| Crystal | Symmetry | Case | Functional | Remark | Result | lab value |
|---|---|---|---|---|---|---|
| Ca2SiO4 | No. 74 | - | G₀W₀@r²SCAN | - | calculated fundamental band gap from G₀W₀ 7.07 eV | - |
| CuHg2BS4 | No. 82 | Mg substitutional on Cu, at the chemical potential limit most favorable to the defect | r²SCAN with HSE06 band edges | further charges may be stable | defect formation energy at the valence band maximum (q = +1) -0.25 eV; defect formation energy at the valence band maximum (q = 0) 0.99 eV | - |
| C6H6BFO2 | No. 14 | - | r²SCAN+rVV10 | - | shear modulus G 8.2 GPa; E-modulus 20.9 GPa; transverse contraction ratio 0.27; crystallographic density D_x 1.59 g/cm^3; hydrostatic bulk modulus 12.9 GPa; Ranganathan–Ostoja-Starzewski anisotropy index 4.3 | - |
| NiAl(110) coating on Ti5Si3(10−10) (Mn5Si3 type) | - | - | r²SCAN+rVV10 | - | work of separation 4.12 J/m^2; work of adhesion (lesser of the work of separation and twice the metal surface energy) 4.00 J/m^2; equilibrium wetting angle θ_eq 0 °; vertical distance across the interface 1.73 Å | - |
| ZrNbFe4 | F-43m | - | DFT-r2SCAN | - | bulk modulus K 151 GPa | - |
| Ba4Nb2TeO12 | No. 160 | holes | r²SCAN+SOC | The holes are so heavy that they may hop rather than move in bands, which the calculation assumes | Seebeck coefficient α for a doping density of 1e+18/cm³ at 600 K 830 uV/K; Seebeck coefficient α for a doping density of 1e+19/cm³ at 600 K 632 uV/K; Seebeck coefficient α for a doping density of 1e+20/cm³ at 600 K 433 uV/K; Seebeck coefficient α for a doping density of 1e+21/cm³ at 600 K 231 uV/K | - |
| ordered Hf0.5Zr0.5Rh | No. 63 | - | DFT-r2SCAN | - | size of the Zr NMR quadrupolar coupling C_Q 8.19 MHz; highest nuclear quadrupole resonance frequency of zirconium 2.24 MHz | - |
| Ca2Au5Zn5 | No. 47 | - | DFT-r2SCAN | metallic, and in good metals electrons carry most of the heat | B/G ratio 2.84; speed of longitudinal sound waves 3.65 km s⁻¹; transverse sound velocity 1.78 km s⁻¹; average sound velocity 2.00 km s⁻¹; Debye temperature 225 K; glass limit of κ_lat 0.57 W m⁻¹ K⁻¹ | - |
| Sc3Zr3FeSb2 | No. 189 | - | r²SCAN+SOC | - | MAE/V -0.30 MJ/m³; magnetic anisotropy ΔE -0.37 meV per magnetic atom; spin-only saturation magnetization μ₀M_s 0.18 T | - |
| (1 1 0) CuMg2N2 surface | No. 139 | - | r²SCAN+rVV10 | - | surface energy 1.06 J/m^2 | - |
| α-GaN | - | Cd substitutional on Ga paired with a Cd substitutional on Ga | DFT-HSE06 | another spin is within 0.1 eV | spin magnetic moment in the +1 charge state 3 μ_B | - |
| Cu2Be3B | No. 166 | - | DFT-r2SCAN | - | mean atomic volume 8.3 Å3/atom | - |
| Sn2O3 | No. 148 | C substitutional on O | r²SCAN+rVV10 with HSE06 band edges | - | (1-/2-) defect level above the top of the valence band 1.68 eV; (1-/2-) defect level below the bottom of the conduction band 1.54 eV | - |
| rhombohedral LaAlO3 | - | neutral O vacancy defect, μ_O at the O-rich limit | DFT-r2SCAN | - | formation energy before geometry optimization 6.75 eV; change in net magnetic moment 0.0 μ_B | - |
| BaZn(SeO3)2 | P21/c | - | DFT-r2SCAN | - | mean atomic volume 16.4 Å3/atom | - |
| La2Pd5Cu5 | No. 47 | - | DFT-r2SCAN | - | Drude plasma frequency 4.22 eV; root-mean-square Fermi velocity 6.28 ×10⁵ m/s; λ × ρ_0 18.0 ×10⁻¹⁶ Ω m²; smallest intraband plasma frequency 3.74 eV; largest intraband plasma frequency 4.54 eV; ρλ along the most favorable axis 16.5 ×10⁻¹⁶ Ω m² | - |
| ordered Hg0.5Cd0.5Te | No. 31 | Hg vacancy defect | r²SCAN+rVV10 with HSE06 band edges | - | (0/2-) defect level above the top of the valence band 0.26 eV; (0/2-) defect level below the bottom of the conduction band 0.46 eV | - |
| RuRh | No. 187 | - | DFT-r2SCAN | - | color coordinate L* 89; CIELAB red-green coordinate a* 0.00; CIELAB b* 1; colour coordinate C* (CIELAB) 1 | - |
| amorphous Ta0.38Al0.31Hf0.31O2.035 | - | - | r²SCAN+rVV10 | a learned potential made the glass | mass density ρ_m 7.10 g/cm^3 | - |
| ZrTeSeS | No. 11 | - | r²SCAN+rVV10 | - | closest Te–Se contact distance 2.57 Å; closest Zr–S contact distance 2.60 Å | - |
| BeMn3Te4 | No. 156 | at the lattice parameters of BeCd3Te4 | r²SCAN+rVV10 | - | maximum site-projected spin moment 4.489 μ_B | - |
| Cs2SnBr2F2 | No. 62 | - | DFT-r2SCAN | - | mean atomic volume 33.2 Å3/atom | - |
| AuLi2PSe4 | No. 121 | - | DFT-PBEsol | - | E_f -0.47 eV/atom | - |
| amorphous Si64Ta27Ti9 oxynitride with 22% N | - | - | DFT-HSE06 | a learned potential made the glass | calculated band gap including tail states 3.046 eV | - |
| Ac2O2Se | No. 164 | - | DFT-r2SCAN | - | square root of the c-axis mean-square displacement (MSD) of Ac at 298 K 0.070 Å; rms vibrational amplitude of actinium in a direction perpendicular to c at 298 K 0.071 Å; square root of the c-axis mean-square displacement (MSD) of O at 298 K 0.085 Å; rms vibrational amplitude of oxygen in a direction perpendicular to c at 298 K 0.091 Å; square root of the c-axis mean-square displacement (MSD) of Se at 298 K 0.079 Å; rms vibrational amplitude of selenium in a direction perpendicular to c at 298 K 0.088 Å | - |
| V3Cr2Fe | No. 123 | - | DFT-r2SCAN | - | Curie point temperature 1630 K; T_MFA 2310 K; Weiss constant θ -5170 K; bandwidth of the spin-wave dispersion 832 meV | - |
| Na3As-type Li3P | - | 9 GPa | DFT-PBEsol | - | mean atomic volume 12.4 Å3/atom | Li3P (P63/mmc) at ambient pressure: volume 14.63 Å³/atom (167 K, diffraction) |
| W3Se2S4 | P-6m2 | - | r²SCAN+rVV10 | - | calculated lowest direct bandgap 1.10 eV; calculated band gap including spin-orbit coupling 0.85 eV | - |
| (1 0 -1) ZnNi9O10 surface | No. 2 | terminated by 2 O (out of Ni2O2), with 2 Ni (out of Ni2O2), Ni2O2 and ZnNiO2 beneath, from the bulk band edges | DFT-HSE06 | - | conduction band minimum below the vacuum level 3.54 eV | - |
| CaRh2O4 | No. 62 | - | DFT-HSE06 | - | calculated lowest direct bandgap 2.77 eV | - |
| (1 1 3) HfZrCo2Sb2 surface | No. 115 | non-spin-polarized | DFT-r2SCAN | - | surface energy 2.02 J/m^2 | - |
| trigonal BaSi2 | P-3m1 | - | DFT-PBEsol | - | mean atomic volume 24.6 Å3/atom | volume 25.20 Å³/atom (diffraction) |